Calculated properties

CaCdMn2O6 (Pmn21, orthorhombic)
functional: hybrid DFT (HSE06)
computed Eg: 2.1 eV

Hf2Cl7 (C2)
functional: r2SCAN+rVV10
computed Eg: 1.3 eV

wolframite-type InNbO4
functional: hybrid DFT (HSE06)
computed Eg: 4.8 eV

KVOF3 (Cmc21)
functional: hybrid DFT (HSE06)
computed Eg: 4.3 eV

Li3As (P63/mmc, hexagonal), +3% uniaxial strain along [0001], other dimensions held
functional: RPBE
computed Eg: 0.7 eV

MgBeO2 (Pna21, orthorhombic)
functional: hybrid DFT (HSE06)
computed Eg: 6.5 eV

Li2B5N5(BH4)2 (P1, triclinic)
functional: hybrid DFT (HSE06)
computed Eg: 5.9 eV

L12 LaSn3 (Pm-3m, cubic)
functional: DFT (r2SCAN)
computed Eg: 0.0 eV
observed: band gap = 0 eV (a metal, no gap)

TlBF4 (Fm-3m, cubic)
functional: DFT (r2SCAN)
computed Eg: 4.5 eV

BN (F-43m), -2% biaxial strain in the (111) plane
functional: RPBE
computed Eg: 4.6 eV
observed: unstrained BN (zincblende, F-43m): band gap = 6.4 eV (300 K, indirect)

ordered Si0.5Ge0.5 (P-6m2, hexagonal), +2.4% biaxial strain in the (0001) plane
functional: MS2
computed Eg: 0.6 eV
observed: Si0.5Ge0.5 (alloy, amorphous): optical gap = 1.45 eV (film, hydrogenated a-Si,Ge:H, about 50 at.% Ge, glow discharge, Tauc plot)

NaNCO (R3m), +1.2% biaxial strain in the (0001) plane
functional: WC
computed Eg: 4.5 eV

MgO (Fm-3m), +2.25% shear strain between [001] and [110]
functional: hybrid DFT (HSE06)
computed Eg: 6.3 eV
observed: unstrained MgO (magnesia, Fm-3m): band gap = 7.8 eV

TaWCu2 (Fm-3m, cubic)
functional: DFT (PBE)
computed Eg: 0.0 eV

ordered GaP0.5As0.5 (P-4m2, tetragonal), on the lattice of Al2PAs
functional: PBE0@PBE
computed Eg: 2.5 eV
observed: unstrained GaP0.5As0.5 (alloy, F-43m): band gap = 2.0 eV (300 K)

CaSi(BO3)2 (R-3, rhombohedral)
functional: hybrid DFT (HSE06)
computed Eg: 7.9 eV

Hg2ZnF4 (C2/c, monoclinic)
functional: r2SCAN+rVV10
computed Eg: 2.1 eV

TaI3Br (P-1)
functional: r2SCAN+rVV10
computed Eg: 1.0 eV

rhombohedral Sb (R-3m, rhombohedral), at 0.5 GPa
functional: DFT (PBE)
computed Eg: 0.0 eV
observed: Sb (amorphous) at ambient pressure: band gap = 0.1 eV

ordered AlSb0.75As0.25 (P-43m, cubic)
functional: DFT (LDA)
computed Eg: 0.8 eV

2H-AlN, at 10 GPa
functional: GW (G0W0@PBE)
computed Eg: 6.1 eV
observed: AlN (P63mc) at ambient pressure: band gap = 5.9 eV

MnPd2F6 (Cmmm, orthorhombic)
functional: r2SCAN+U
computed Eg: 1.4 eV

Pb2ZrSnO6 (P4/mmm, tetragonal)
functional: HSE06@PBE
computed Eg: 3.5 eV

SrCdZnO3 (Cc, monoclinic)
functional: DD-r2SCANH with spin-orbit coupling
computed Eg: 3.6 eV

tetragonal AgInS2
functional: hybrid DFT (HSE06)
computed Eg: 1.5 eV
observed: band gap = 1.9 eV (chalcopyrite, direct, at unspecified low temperature, electroreflectance)

Sc2GaIn3N6 (Cm, monoclinic)
functional: LAK
computed Eg: 2.2 eV

Al2PbAs2S (P63mc, hexagonal)
functional: hybrid DFT (HSE06)
computed Eg: 1.5 eV

CdZnTe2 (P-4m2)
functional: MS2
computed Eg: 1.2 eV

Cd3UO6 (P21/c)
functional: hybrid DFT (HSE06)
computed Eg: 3.6 eV

Li3YBi2 (I-42d, tetragonal)
functional: hybrid DFT (HSE06)
computed Eg: 1.6 eV

CaZnOSe (P63mc)
functional: DFT (r2SCAN)
computed Eg: 2.7 eV

YAcBr6 (P-6, hexagonal)
functional: DD-r2SCANH with spin-orbit coupling
computed Eg: 5.4 eV